AlB2-type magnesium diboride (MgB2) (P6/mmm, #191); PET-OMAD-S (machine-learned potential); mean linear thermal expansion coefficient at 300 K 5.306 10⁻⁶/K; mean Grüneisen parameter at 300 K 0.848; heat capacity at constant pressure at 300 K 48.00 J/(mol K); entropy at 298.15 K 33.96 J/(mol K); vs observed: linear thermal expansion coefficient 8.3 10⁻⁶/K (298 K, approximate value), heat capacity 47.8 J/(mol K) (298 K), standard entropy 8.6 cal/(mol K) (298 K)
cubic Al₃GaP₄ (P-43m, #215); PET-OMAD-S (machine-learned potential); mean linear thermal expansion coefficient at 300 K 3.307 10⁻⁶/K; mean Grüneisen parameter at 300 K 0.474; heat capacity at constant pressure at 300 K 168.40 J/(mol K); entropy at 298.15 K 183.12 J/(mol K)
orthorhombic B₂NiTa (Pnma, #62), element: Ni; r2SCAN, harmonic, at constant volume; harmonic heat capacity at 298 K by r2SCAN 72.0 J/(mol K)
monoclinic Ba₅Ge₂S₁₉Zr₅ (P2₁/m, #11); a learned potential, harmonic, at constant volume, on a structure that the potential relaxed and DFT didn't; harmonic heat capacity at 298 K by a learned potential 707 J/(mol K)
rhombohedral gallium fluoride (GaF3) (R-3c, #167); PET-OMAD-S (machine-learned potential); mean linear thermal expansion coefficient at 300 K 22.53 10⁻⁶/K; thermal expansion coefficient across the c axis at 300 K 34.59 10⁻⁶/K; thermal expansion coefficient along the c axis at 300 K -1.591 10⁻⁶/K; mean Grüneisen parameter at 300 K 0.734; heat capacity at constant pressure at 300 K 83.60 J/(mol K); entropy at 298.15 K 88.08 J/(mol K); vs observed: heat capacity 89 J/(mol K) (298.15 K), standard entropy 96 J/(mol K) (298.15 K)
cubic N₄Sc₃Zr (Pm-3m, #221); DFT (PBEsol); mean linear thermal expansion coefficient at 300 K 6.736 10⁻⁶/K; mean Grüneisen parameter at 300 K 1.682; heat capacity at constant pressure at 300 K 153.12 J/(mol K); entropy at 298.15 K 121.60 J/(mol K)
bcc lithium (Li), P = 3 GPa; PET-OMAD-S (machine-learned potential); mean linear thermal expansion coefficient at 300 K 22.95 10⁻⁶/K; mean Grüneisen parameter at 300 K 0.706; heat capacity at constant pressure at 300 K 22.35 J/(mol K); entropy at 298.15 K 25.81 J/(mol K); vs observed: Li (Im-3m) at ambient pressure: linear thermal expansion coefficient 46 10⁻⁶/K (298 K, CRC Handbook value), Grüneisen parameter 0.95 (295 K, from measured thermal expansion and compressibility), heat capacity 24.41 J/(mol K) (273 to 373 K, mean over range); Li (bcc, Im-3m) at ambient pressure: standard entropy 28 J/(mol K) (298 K)
B1 rubidium iodide (RbI), P = 2 GPa; PET-OMAD-S (machine-learned potential); mean linear thermal expansion coefficient at 300 K 24.63 10⁻⁶/K; mean Grüneisen parameter at 300 K 1.587; heat capacity at constant pressure at 300 K 51.08 J/(mol K); entropy at 298.15 K 109.30 J/(mol K); vs observed: RbI (Fm-3m) at ambient pressure: heat capacity 53.18 J/(mol K) (298 K); RbI (NaCl type, Fm-3m) at ambient pressure: linear thermal expansion coefficient 43 10⁻⁶/K; RbI (cubic, Fm-3m) at ambient pressure: standard entropy 118 J/(mol K) (298 K); RbI (rock salt, Fm-3m) at ambient pressure: Grüneisen parameter 1.487 (single crystal, 295 K)
monoclinic barium magnesium disilicate (Ba2MgSi2O7); r2SCAN, quasi-harmonic to first order, at constant pressure, with the electrons' part, if any; heat capacity at constant pressure at 300 K by r2SCAN 215 J/(mol K)
cubic Cs₂F₆MoNa (Fm-3m, #225); r2SCAN+U, quasi-harmonic to first order, at constant pressure; heat capacity at constant pressure at 300 K by r2SCAN+U 234 J/(mol K)
orthorhombic Be₂Co₂NiSi (Cmcm, #63), element: Ni; a learned potential, harmonic, at constant volume, on a structure that the potential relaxed and DFT didn't; harmonic heat capacity at 298 K by a learned potential 120.0 J/(mol K)
CoRuSb2 (P21/c), element: Sb; a learned potential, harmonic, at constant volume, on a structure that the potential relaxed and DFT didn't; harmonic heat capacity at 298 K by a learned potential 94.0 J/(mol K)
Zr5CuSb3 (P63/mcm); PET-MAD corrected by r2SCAN, by thermodynamic integration; heat of fusion by a potential corrected by DFT 303.3 kJ/mol; change of volume on melting by a potential corrected by DFT 9.7 %; melting point 2002 K
LaNiO3 (R-3c), double counting: following, kelvin: 600; PBEsol+DMFT at 600 K, paramagnetic; paramagnet's gap by DMFT 0.0 eV; mass enhancement by DMFT 2.9; electronic heat capacity coefficient γ by DMFT, per formula unit 11.4 mJ/(mol K²); paramagnet's largest lasting local moment along one axis by DMFT 0.6 μB; largest instantaneous local moment along one axis by DMFT 1.37 μB; vs observed: LaNiO3 (R-3c): band gap 0 eV (a metal, no gap), Sommerfeld coefficient 11.7 mJ/(mol K²) (on a single crystal)
pyrochlore Hg₂O₇Ta₂; a learned potential, harmonic, at constant volume, on a structure that the potential relaxed and DFT didn't; harmonic heat capacity at 298 K by a learned potential 220 J/(mol K)
monoclinic Be₅MgP₄ (P2/m, #10); r2SCAN, harmonic; ratio of the lowest phonon gap's upper edge to its lower (1 if there is no gap) by r2SCAN 1; zero-point energy by r2SCAN 65.6 meV per atom; vibrational entropy at 298 K by r2SCAN 174 J/(mol K)